With r2SCAN+U, we obtain for NaCuO₂ in R3̄m a largest atomic moment of 0.98 μB, a magnetisation of 0.00 T and a lead of parallel spins over the best other order of -2 meV per magnetic atom.
With DFT (r2SCAN), we obtain for Hf2ON2 in P1 an elastic constant (C24) of 0.7 GPa, an elastic constant (C25) of 1.5 GPa, an elastic constant (C26) of -7.6 GPa, an elastic constant (C34) of 0.3 GPa, an elastic constant (C35) of -1.1 GPa and an elastic constant (C36) of 7.4 GPa.
Measurements on MgTiO3 (R-3) find a Debye temperature of 687 K (from elastic constants, from the density and sound velocities measured by Liebermann). Measurements on MgTiO3 (ilmenite structure, R-3) find a longitudinal speed of sound of 8.38 km/s (polycrystal) and a transverse speed of sound of 4.49 km/s (polycrystal). With MACE-MPA-0 (machine-learned potential), we obtain for orthorhombic perovskite MgTiO3 in Pnma a shear modulus (Hill average) of 104.7 GPa, a Young's modulus (Hill average) of 264.4 GPa, a Poisson's ratio (Hill average) of 0.263, a longitudinal speed of sound in a polycrystal of 9.092 km/s, a transverse speed of sound in a polycrystal of 5.157 km/s and an elastic Debye temperature of 788.7 K.
With hybrid DFT (HSE06), we obtain for Ag₂BeSnSe₄ in I4̄ a calculated least direct gap of 1.43 eV, a calculated band gap with spin-orbit coupling of 1.37 eV and a calculated least direct gap with spin-orbit coupling of 1.37 eV.
Calculations on ordered CuIn₀.₅Ga₀.₅S₂ in I4̄2m with r2SCAN + SOC (remark: The undoped crystal's own electrons and holes change the coefficient by 10 μV/K or more up to 10¹⁸ per cm³ at 600 K and up to 10¹⁹ at 900 K, and the second set's often at heavier doping and lower temperature too. Those values, of which some even have their sign reversed, hang on the gap, and on giving electrons and holes the same relaxation time. r2SCAN usually makes a gap too narrow. HSE06 gives these bands a gap of 1.42 eV) yield a undoped conductivity over relaxation time (300 K) of 2.4e-05 ×10¹⁸ per Ω m s, a undoped conductivity over relaxation time (600 K) of 0.019 ×10¹⁸ per Ω m s and a undoped conductivity over relaxation time (900 K) of 0.23 ×10¹⁸ per Ω m s.
With r2SCAN+rVV10, we obtain for I4/mmm In(110) on Pnma CaH2(100) a shortest distance across of 1.99 Å and an interface dipole of 0.384 eV.
With PBEsol+DMFT, we obtain for FePd₆Zn₅ in C2/m a largest lasting moment of a d shell in the paramagnet of 2.766 μB and a largest instantaneous moment of a d shell of 2.863 μB.
With r2SCAN+rVV10, we obtain for Ba₂RhCuN in P4/mmm a quadrupole coupling size (N) of 1.87 MHz and a highest NQR line (N) of 1.40 MHz.
Calculations on OsSbTe in P21/c with DFT (r2SCAN) yield a bulk modulus of 132 GPa.
Calculations on Sr₂CeZnS₅ in Cmc2₁ with DFT (r2SCAN) yield a calculated band gap of 0.92 eV.
Calculations on CrV₂O₇ in Pa3̄ with r2SCAN+U yield a calculated band gap of 0.47 eV.
With DFT (r2SCAN), we obtain for SnSbO₄ in Cmmm a field gradient Vzz (Sn) of 6.69 ×10²¹ V/m² and a field gradient's asymmetry (Sn) of 0.64.
Calculations on Ag₄Mn₃Te₈ in R3̄m with r2SCAN+rVV10 yield an electrons per atom (filled shells, Ag 4d) of 9.8, a band centre from the Fermi level (filled shells, Ag 4d) of -4.59 eV, an electrons per atom (filled shells, Mn 3d) of 5.4, a band centre from the Fermi level (filled shells, Mn 3d) of -3.50 eV, an electrons per atom (filled shells, Te 5s) of 1.9 and a band centre from the Fermi level (filled shells, Te 5s) of -11.41 eV.
With MACE-MPA-0 (machine-learned potential), we obtain for W₅Ag in Cmmm (+2% biaxial strain in the (001) plane, other dimensions held) a lowest optical phonon at the zone centre (negative if imaginary) of 58.12 cm⁻¹.
With r2SCAN with HSE06 band edges, we obtain for a F_S center in GeS₂ in I4̄2d (in the growth that favours it most) a formation energy with Fermi level at valence band top (charge +1) of -0.60 eV, a formation energy with Fermi level at valence band top (charge 0) of 1.21 eV and a formation energy with Fermi level at valence band top (charge -1) of 3.19 eV.
Calculations on the (110) surface of Ag4PbHgZn4(AsO4)6 in C2 with DFT (r2SCAN) (remark: may be polar) yield a surface energy of 0.56 J/m2.
Calculations on KTl2Br4 in P2/m with r2SCAN+rVV10 yield a band centre from the valence band top (filled shells, Br 4p) of -2.12 eV.
With DFT (r2SCAN), we obtain for BaPtGa₆ in P4/mmm an interband ε2 (3 eV) of 16 and an interband ε2 (5 eV) of 6.5.
With DFT (r2SCAN), we obtain for Sr₂PtGa₃Al₄ in P4̄m2 an electrons per atom (filled shells, Pt 5d) of 9.1, a band centre from the Fermi level (filled shells, Pt 5d) of -3.56 eV, an electrons per atom (filled shells, Ga 4s) of 1.1, a band centre from the Fermi level (filled shells, Ga 4s) of -6.78 eV, an electrons per atom (filled shells, Ga 4p) of 2.6 and a band centre from the Fermi level (filled shells, Ga 4p) of -2.94 eV.
With DFT (r2SCAN), we obtain for BaCa₂Ag₂Sn₂ in R3̄m a shear modulus of 25.5 GPa, a Young's modulus of 62.9 GPa, a Poisson ratio of 0.23, a density of 5.30 g/cm³, a hydrostatic bulk modulus of 37.4 GPa and a universal anisotropy index of 0.42.
With HSEsol, we obtain for ordered Cs₀.₅Rb₀.₅ZnSb₀.₅P₀.₅ in P3̄m1 a volume of 30.5 Å³/atom.
With r2SCAN + SOC, we obtain for holes in Ba3Zr2S7 in I4/mmm (remark: The undoped crystal's own electrons and holes change the coefficient by 10 μV/K or more up to 10¹⁸ per cm³ at 600 K and up to 10¹⁹ at 900 K, and the second set's often at heavier doping and lower temperature too. Those values, of which some even have their sign reversed, hang on the gap, and on giving electrons and holes the same relaxation time. r2SCAN usually makes a gap too narrow. HSE06 gives these bands a gap of 1.24 eV) a Seebeck coefficient at 300 K (doping 1e+18 per cm³) of 564 μV/K, a Seebeck coefficient at 300 K (doping 1e+19 per cm³) of 368 μV/K, a Seebeck coefficient at 300 K (doping 1e+20 per cm³) of 186 μV/K and a Seebeck coefficient at 300 K (doping 1e+21 per cm³) of 96 μV/K.
With r2SCAN with HSE06 band edges, we obtain for an Al_Ti center in ordered Hf₀.₇₅Ti₀.₂₅O₂ in I4̄2m (in the growth that favours it most) (remark: further charges may be stable) a formation energy with Fermi level in mid gap of -0.05 eV.
With r2SCAN + SOC, we obtain for UO₂(OH)₂ in Cmce a valence spin splitting of 0.00 meV, a valence spin splitting coefficient α of 0.00 eV Å, a conduction spin splitting of 0.00 meV and a conduction spin splitting coefficient α of 0.00 eV Å.
Calculations on Nb₃V₂N₆ in P6₃/mcm with DFT (r2SCAN) yield a formation energy of -1.19 eV/atom.
Calculations on oxide argyrodite Li₆PO₅Br (on the lattice of Li6PO5Cl) with DFT (r2SCAN) yield a mean distance to the nearest neighbour of 1.847 Å and a mean distance from the Br site to its 12 nearest neighbours of 2.905 Å.
Calculations on Rb₃SrCd₂Br₉ in P3̄m1 with r2SCAN+rVV10 yield an electrons per atom (filled shells, Rb 4p) of 6.0, a band centre from the valence band top (filled shells, Rb 4p) of -9.47 eV, an electrons per atom (filled shells, Cd 4d) of 10, a band centre from the valence band top (filled shells, Cd 4d) of -7.07 eV, an electrons per atom (filled shells, Br 4p) of 5.7 and a band centre from the valence band top (filled shells, Br 4p) of -1.08 eV.
In experiments on Sr2LuSbO6 (cubic, Fm-3m), the density is 6.9 g/cm³. With DFT (r2SCAN), we obtain for Sr₂LuSbO₆ in C2/m an energy above hull of 0.0 meV/atom, a cohesive energy of 5.70 eV/atom, a density of 6.86 g/cm³ and a formation energy with spin-orbit coupling of -2.942 eV/atom.
Calculations on C₇H₇NS₅ in P2₁/c with r2SCAN+rVV10 yield a field gradient Vzz (N) of -7.86 ×10²¹ V/m², a field gradient's asymmetry (N) of 0.05, a quadrupole coupling size (N) of 3.88 MHz and a highest NQR line (N) of 2.96 MHz.
With r2SCAN+rVV10, we obtain for Na₃Bi₃PaTe₈ in R3̄m a quadrupole coupling size (Bi) of 66.2 MHz and a highest NQR line (Bi) of 10.6 MHz.
With DFT (r2SCAN), we obtain for EuAg2SnS4 in I222 a formation energy of -0.84 eV/atom.
Experiment gives LaIrSi (P213) a superconducting temperature of 2.3 K (LaIrSi (ZrOS) type). With PBEsol + SOC, we obtain for LaIrSi in P2₁3 an electron phonon coupling lambda of 0.38, a three lowest branches share of lambda of 23 %, a superconducting temperature of 0.13 K, a superconducting temperature anisotropic of 0.12 K, a superconducting temperature by McMillan's formula of 0.15 K and a superconducting temperature by Allen and Dynes formula of 0.15 K.